{"compound": "Rb2OSeCl4", "space_group": "Cmcm", "method": "HSE", "theoretical Eg^dir [eV]": 4.15, "theoretical E_gap with SO coupling [eV]": 3.95}
{"compound": "Na₂Er₂O(BO₃)₂", "space_group": "P2₁/c", "method": "HSE", "remark": "4f levels left out", "theoretical Eg^dir [eV]": 6.17}
{"compound": "CaZr(BO₃)₂", "space_group": "R3̄", "method": "HSE", "theoretical Eg^dir [eV]": 6.29, "theoretical E_gap with SO coupling [eV]": 6.29}
{"compound": "Bi6MoO12", "space_group": "R-3", "method": "GW (G₀W₀@r²SCAN)", "theoretical Eg^dir [eV]": 3.15, "quasiparticle renormalization factor Z at the VBM": 0.75, "Z_CBM": 0.75, "theoretical E_gap with SO coupling [eV]": 2.67, "theoretical SOC-corrected minimum direct gap [eV]": 3.04}
{"compound": "RbNaZnS2", "space_group": "C2/c", "method": "HSE", "theoretical Eg^dir [eV]": 3.52, "theoretical E_gap with SO coupling [eV]": 3.52}
{"compound": "CaSnN₂", "space_group": "R3̄m", "method": "HSE", "theoretical Eg^dir [eV]": 2.90, "lab value": "band gap 2.3 eV (UV-vis diffuse reflectance)"}
{"compound": "BiMnO₃", "space_group": "Cc", "method": "HSE06+D3", "theoretical Eg^dir [eV]": 1.94, "crystal density [g/cm^3]": 7.66, "energy above the convex hull of competing phases [meV atom⁻¹]": 31, "lab value": "BiMnO3 (monoclinic distorted perovskite, C2/c): band gap 0.9 eV (powder, soft X-ray emission and absorption); BiMnO3 (perovskite): density 8.43 g/cm³ (from unit-cell volume)"}
{"compound": "Y₂Mg₃Ge₃O₁₂", "space_group": "I4₁/acd", "method": "HSE", "theoretical Eg^dir [eV]": 5.31}
{"compound": "CsCuZrS₃", "space_group": "Cmcm", "method": "r²SCAN+D4", "theoretical Eg^dir [eV]": 0.86, "lab value": "band gap 1.42 eV (diffuse reflectance)"}
{"compound": "LiScGeS₃", "space_group": "P2₁/m", "method": "r²SCAN+rVV10", "theoretical Eg^dir [eV]": 1.38}
{"compound": "Na5CoF8", "space_group": "Cmmm", "method": "r²SCAN+U", "theoretical Eg^dir [eV]": 2.64}
{"compound": "AgV4O10", "space_group": "P1", "method": "HSE", "theoretical Eg^dir [eV]": 1.55}
{"compound": "AgCd2GaS4", "space_group": "Pmn21", "method": "HSEsol", "theoretical Eg^dir [eV]": 2.16, "lab value": "optical gap 2.15 eV (orthorhombic, 300 K)"}
{"compound": "Ba₄AsPBr₂", "space_group": "P2/m", "method": "HSE", "theoretical Eg^dir [eV]": 1.76, "theoretical E_gap with SO coupling [eV]": 1.74}
{"compound": "C₁₂H₁₄AgF₆N₆P", "space_group": "C2/c", "method": "HSE", "theoretical Eg^dir [eV]": 3.11, "theoretical E_gap with SO coupling [eV]": 3.05}
{"compound": "Rb12Th6Se19", "space_group": "Cm", "method": "HSE", "theoretical Eg^dir [eV]": 2.97, "theoretical E_gap with SO coupling [eV]": 2.93}